DFT results

4H-SiC by r²SCAN+rVV10 -> highest vibration at Γ, without the longitudinal shift 931 cm⁻¹, frequency of the strongest infrared line 803 cm⁻¹, share of the strongest infrared line in the strength of all 65 %, strength of the strongest infrared line 1690 km/mol per formula unit, strength per volume of all the infrared lines 126.01 km/mol per Å³; vs lab value: SiC (3C (zinc blende), F-43m): highest zone-centre phonon 797.5 cm⁻¹ (292 K, FTIR reflectance)
Ba2 K1 N1 Po1 (space group Cmcm) by r²SCAN+rVV10 -> highest vibration at Γ, without the longitudinal shift 470 cm⁻¹, frequency of the strongest Raman line 170 cm⁻¹, scattering efficiency of the strongest Raman line above 50 cm⁻¹ 2323.3 10⁻⁹ per cm and steradian, scattering efficiency of all the Raman lines above 50 cm⁻¹, longitudinal ones aside 4134.6 10⁻⁹ per cm and steradian, share of the strongest Raman line in the spectrum's area 56 %
H4 Hf2 Ni1 Ta1 (space group P4/mmm) by r²SCAN -> highest vibration at Γ, without the longitudinal shift 1387 cm⁻¹, lowest optical vibration 69 cm⁻¹, frequency of H in step with its own copies 1214 cm⁻¹
LaPd5Al2 (space group I4/mmm) by r²SCAN -> highest vibration at Γ, without the longitudinal shift 324 cm⁻¹, lowest optical vibration 76 cm⁻¹, frequency of La in step with its own copies 114 cm⁻¹
Al1 Br3 (space group C2/m) by r²SCAN+rVV10 -> highest vibration at Γ, without the longitudinal shift 375 cm⁻¹, strongest Raman line between 120 and 400 cm⁻¹ 187 cm⁻¹, scattering efficiency of the strongest Raman line between 120 and 400 cm⁻¹ 305.5 10⁻⁹ per cm and steradian, scattering efficiency of all the Raman lines between 120 and 400 cm⁻¹, longitudinal ones aside 333.1 10⁻⁹ per cm and steradian, share of the strongest Raman line between 120 and 400 cm⁻¹ in the spectrum's area 76 %
Al2 Li3 Rh1 (space group P-3m1) by r²SCAN -> highest vibration at Γ, without the longitudinal shift 439 cm⁻¹, lowest optical vibration 135 cm⁻¹, root-mean-square frequency of the vibrations 298 cm⁻¹
F2 La2 O4 Th1 (space group P-3m1) by r²SCAN -> highest vibration at Γ, without the longitudinal shift 541 cm⁻¹, scattering efficiency of the strongest Raman line between 120 and 400 cm⁻¹ 65.8 10⁻⁹ per cm and steradian, scattering efficiency of all the Raman lines between 120 and 400 cm⁻¹, longitudinal ones aside 146.1 10⁻⁹ per cm and steradian, share of the strongest Raman line between 120 and 400 cm⁻¹ in the spectrum's area 16 %
Na1 O4 Si1 Y1 (space group Pnma) by r²SCAN -> highest vibration at Γ, without the longitudinal shift 1035 cm⁻¹, scattering efficiency of the strongest Raman line between 700 and 1400 cm⁻¹ 21.9 10⁻⁹ per cm and steradian, scattering efficiency of all the Raman lines between 700 and 1400 cm⁻¹, longitudinal ones aside 56.8 10⁻⁹ per cm and steradian, share of the strongest Raman line between 700 and 1400 cm⁻¹ in the spectrum's area 17 %
Cl4 Hg1 Lu2 O2 (space group P-3m1) by r²SCAN -> highest vibration at Γ, without the longitudinal shift 540 cm⁻¹, strongest Raman line between 120 and 400 cm⁻¹ 220 cm⁻¹, scattering efficiency of the strongest Raman line between 120 and 400 cm⁻¹ 282.4 10⁻⁹ per cm and steradian, scattering efficiency of all the Raman lines between 120 and 400 cm⁻¹, longitudinal ones aside 383.8 10⁻⁹ per cm and steradian, share of the strongest Raman line between 120 and 400 cm⁻¹ in the spectrum's area 61 %
H1 Pd3 Sn1 (space group Pm-3m) by r²SCAN -> highest vibration at Γ, without the longitudinal shift 376 cm⁻¹, lowest optical vibration 100 cm⁻¹, frequency of H with the other atoms held 375 cm⁻¹
fluorite-type NbH2 (space group Fm-3m) by r²SCAN -> highest vibration at Γ, without the longitudinal shift 1294 cm⁻¹, lowest optical vibration 1059 cm⁻¹, frequency of H with the other atoms held 1177 cm⁻¹
Br5 Ge2 K1 (space group I4/mcm) by r²SCAN+rVV10 -> highest vibration at Γ, without the longitudinal shift 232 cm⁻¹
Br2 Sn1 (space group Pnma) by r²SCAN+rVV10 -> highest vibration at Γ, without the longitudinal shift 181 cm⁻¹, frequency of the strongest Raman line 146 cm⁻¹, scattering efficiency of the strongest Raman line above 50 cm⁻¹ 1761.8 10⁻⁹ per cm and steradian, scattering efficiency of all the Raman lines above 50 cm⁻¹, longitudinal ones aside 4567.2 10⁻⁹ per cm and steradian, share of the strongest Raman line in the area of all above 50 cm⁻¹, longitudinal ones aside 39 %
As4 Ca3 Y5 (space group R-3m) by r²SCAN -> highest vibration at Γ, without the longitudinal shift 218 cm⁻¹, lowest optical vibration 37 cm⁻¹, frequency of Ca in step with its own copies 82 cm⁻¹
Ag1 Cs1 O2 (space group Cmcm) by r²SCAN+rVV10 -> highest vibration at Γ, without the longitudinal shift 594 cm⁻¹, frequency of the strongest Raman line 540 cm⁻¹, scattering efficiency of the strongest Raman line above 50 cm⁻¹ 1206.7 10⁻⁹ per cm and steradian, scattering efficiency of all the Raman lines above 50 cm⁻¹, longitudinal ones aside 2056.4 10⁻⁹ per cm and steradian, share of the strongest Raman line in the spectrum's area 59 %
Au2 Ga5 Sr1 (space group P4mm) by r²SCAN -> highest vibration at Γ, without the longitudinal shift 206 cm⁻¹, lowest optical vibration 50 cm⁻¹, frequency of Sr in step with its own copies 103 cm⁻¹
SbOBr (space group Pnma) by r²SCAN+rVV10 -> highest vibration at Γ, without the longitudinal shift 590 cm⁻¹, strongest Raman line between 120 and 400 cm⁻¹ 187 cm⁻¹, scattering efficiency of the strongest Raman line between 120 and 400 cm⁻¹ 2013.4 10⁻⁹ per cm and steradian, scattering efficiency of all the Raman lines between 120 and 400 cm⁻¹, longitudinal ones aside 2713.3 10⁻⁹ per cm and steradian, share of the strongest Raman line between 120 and 400 cm⁻¹ in the spectrum's area 44 %
As1 Cs1 Li1 Mg1 (space group P-3m1) by r²SCAN -> highest vibration at Γ, without the longitudinal shift 397 cm⁻¹, lowest optical vibration 22 cm⁻¹, frequency of Cs in step with its own copies 35 cm⁻¹
Bi1 Cl2 F1 (space group Pnma) by r²SCAN+rVV10 -> highest vibration at Γ, without the longitudinal shift 415 cm⁻¹, strongest Raman line between 120 and 400 cm⁻¹ 185 cm⁻¹, scattering efficiency of the strongest Raman line between 120 and 400 cm⁻¹ 690.1 10⁻⁹ per cm and steradian, scattering efficiency of all the Raman lines between 120 and 400 cm⁻¹, longitudinal ones aside 1845.1 10⁻⁹ per cm and steradian, share of the strongest Raman line between 120 and 400 cm⁻¹ in the spectrum's area 30 %
Ru2 Sc1 Si2 (space group Pbcm) by r²SCAN -> highest vibration at Γ, without the longitudinal shift 483 cm⁻¹, lowest optical vibration 98 cm⁻¹, frequency of Sc in step with its own copies 228 cm⁻¹
B1 Be3 V2 (space group P6_3/mmc) by r²SCAN -> highest vibration at Γ, without the longitudinal shift 834 cm⁻¹, lowest optical vibration 239 cm⁻¹, root-mean-square frequency of the vibrations 478 cm⁻¹
K2NiF4-type Cs2CdCl4 by r²SCAN+rVV10 -> highest vibration at Γ, without the longitudinal shift 249 cm⁻¹, strongest Raman line between 120 and 400 cm⁻¹ 201 cm⁻¹, scattering efficiency of the strongest Raman line between 120 and 400 cm⁻¹ 81.4 10⁻⁹ per cm and steradian, scattering efficiency of all the Raman lines between 120 and 400 cm⁻¹, longitudinal ones aside 81.4 10⁻⁹ per cm and steradian, share of the strongest Raman line between 120 and 400 cm⁻¹ in the spectrum's area 79 %
O4 W1 Zn1 (space group P2/c) by r²SCAN -> highest vibration at Γ, without the longitudinal shift 901 cm⁻¹, strongest Raman line between 120 and 400 cm⁻¹ 344 cm⁻¹, scattering efficiency of the strongest Raman line between 120 and 400 cm⁻¹ 246.1 10⁻⁹ per cm and steradian, scattering efficiency of all the Raman lines between 120 and 400 cm⁻¹, longitudinal ones aside 599.2 10⁻⁹ per cm and steradian, share of the strongest Raman line between 120 and 400 cm⁻¹ in the spectrum's area 11 %; vs lab value: highest zone-centre phonon 906 cm⁻¹ (Raman spectroscopy)
H6 K2 Pt1 (space group Fm-3m) by r²SCAN -> highest vibration at Γ, without the longitudinal shift 2136 cm⁻¹, lowest optical vibration 115 cm⁻¹, frequency of H in step with its own copies 1285 cm⁻¹